Computed values

Within GGA-PBEsol, ZnK4As2 [R-3m, no. 166] is found to have a length of lattice vector a of 5.688 Å, a cell parameter along the c axis of 26.72 Å, a D_calc of 2.474 g/cc, a ⟨d_NN⟩ of 2.896 Å, a minimum first-shell coordination distance d_min of Zn of 2.291 Å and a largest Zn–ligand distance in the first coordination shell of 2.291 Å. Measurements on it find a = 5.753, c = 26.866 Å (293 K, diffraction structure refinement).
ZnH4C4O4 [C2, no. 5] was studied in r²SCAN, with a core hole, where its average C 1s binding energy (core-hole method) equals 284.57 eV and its span of 1s XPS binding energies over all carbon sites equals 3.58 eV.
Within derived from the RPA on formation and cohesion (on PBEsol's orbitals), ZnSrSi2N4 [P-62c, no. 190] is found to have a formation energy per nitrogen atom in the random phase approximation of -2.12 eV.
TaRbTe3 [P63/mmc, no. 194] was studied in HSEsol, where its D_calc equals 6.12 g/cc.
fcc Li was studied in GGA-PBEsol, where its mean atomic volume equals 20.2 A^3/atom. When it is measured, the volume is 21.35 Å³/atom (diffraction).
Within PBE+D3(BJ), a sheet of TiSnSe4 [P2/m] (2 layers) is found to have a cleavage energy E_cl of 0.43 J m⁻².
RbBrF2 [C2/m, no. 12] was studied in r²SCAN+rVV10, where its D_calc equals 3.94 g/cc, its energy above the lowest-energy combination of other phases equals -23 meV atom⁻¹ and its crystal binding energy relative to isolated atoms equals 2.92 eV atom⁻¹.
fluorite-type CoSi2 was studied in r²SCAN, where its lowest zone-center optical phonon frequency (negative if imaginary) equals 339.3 cm⁻¹, its λ equals 0.386 and its mean free path of electrons at 300 K equals 11.10 nm.
A sheet of PbSnO2 (+1% uniaxial strain in its plane, at right angles to a shortest lattice vector) was studied in MS2, where its calculated band gap equals 2.57 eV.
MoBiLuO6 [Pca21, no. 29] was studied in GGA-PBEsol, where its D_calc equals 8.07 g/cc.
Nb2TiCN2 [P-3m1, no. 164] was studied in r²SCAN, where its net magnetic moment μ equals 0.00 μB per atom.
RaC4O4 [I41/a, no. 88] was studied in r²SCAN, where its D_calc equals 4.40 g/cc, its energy above the lowest-energy combination of other phases equals 357 meV atom⁻¹ and its crystal binding energy relative to isolated atoms equals 6.01 eV atom⁻¹.
NiPaAsN [P4/nmm, no. 129] was studied in r²SCAN (remark: the magnetic order is undecided), where its maximum atomic magnetic moment μ_max equals 0.30 μB, its magnetic polarization J equals 0.00 T, its magnitude of the spin polarisation P at the Fermi energy equals 0.0 % and its min(E_non-FM) − E_FM equals -0.4 meV per magnetic atom.
Within GGA-PBE, GaPd2Dy [P63/mmc, no. 194] is found to have a shear modulus μ of 35.7 GPa and a Young's modulus of 96 GPa.
K2Sn3S6 [C2/m] was studied in r²SCAN+rVV10, where its calculated band gap equals 0.79 eV.
Within PBE+D3, KCsTe3(110) surface [Cmc21, no. 36] (20.8-Å-thick slab) is found to have a calculated minimum vertical band gap of 0.575 eV.